{"formula": "EuMgSi", "sg": "Pnma", "xc": "DFT (r2SCAN)", "magnetic moment [μB per atom]": 2.33, "experiment": "saturation moment per atom 2.3 μB (powder, 3 K, vibrating sample magnetometry)"}